ZrNiSi [P4/nmm] was studied in PBEsol+DMFT, where its Sommerfeld coefficient equals 4.632 mJ/(mol K²).

Within PBEsol+DMFT, Fe4PtNi [Cmmm] is found to have a Sommerfeld coefficient of 101.82 mJ/(mol K²).

Within PBEsol+DMFT, HfNi2Si2 [I4/mmm] is found to have a Sommerfeld coefficient of 5.755 mJ/(mol K²).

Within PBEsol+DMFT, Nb6AlSnC2 [Fm-3m] is found to have a Sommerfeld coefficient of 47.03 mJ/(mol K²).

Within PBEsol+DMFT, a thin film exposing the (11-20) face of BaPdAs (about 9 Å thick) is found to have a Sommerfeld coefficient of 4.251 mJ/(mol K²).

Within PBEsol+DMFT, Ta2Nb2Mn [Fmmm] is found to have a Sommerfeld coefficient of 10.725 mJ/(mol K²).

Within PBEsol+DMFT, Hf2PdCu (110) [P4/mmm] (9.2 Å film) is found to have a Sommerfeld coefficient of 11.160 mJ/(mol K²).

Within PBEsol+DMFT, Sc2CoAg [P4/mmm] (at 6 GPa) is found to have a Sommerfeld coefficient of 11.168 mJ/(mol K²).

HfNbS2Te2 [Cm] was studied in PBEsol+DMFT, where its Sommerfeld coefficient equals 7.500 mJ/(mol K²).

Within PBEsol+DMFT, Mo2Pd3 (001) [I4/mmm] (9.9 Å film) is found to have a Sommerfeld coefficient of 10.795 mJ/(mol K²).

hexagonal FeGe [P6/mmm] (-3% biaxial strain in the (10-10) plane) was studied in PBEsol+DMFT, where its Sommerfeld coefficient equals 29.60 mJ/(mol K²). Experimentally, FeGe (P213) has a Sommerfeld coefficient of 10.6 mJ/(mol K²) (at low temperatures, from the heat capacity, on single crystals).

Within PBEsol+DMFT, Nb3Au2 [I4/mmm] is found to have a Sommerfeld coefficient of 9.390 mJ/(mol K²).

γ''-NbNi3 [I4/mmm] was studied in PBEsol+DMFT, where its Sommerfeld coefficient equals 4.564 mJ/(mol K²).

Y3CoTe [P2_1/m] was studied in PBEsol+DMFT, where its Sommerfeld coefficient equals 7.345 mJ/(mol K²).

Within PBEsol+DMFT, ScRuZn5 [P4/mmm] is found to have a Sommerfeld coefficient of 9.114 mJ/(mol K²).

Within PBEsol+DMFT, HfTaMo2 [Fm-3m] is found to have a Sommerfeld coefficient of 12.088 mJ/(mol K²).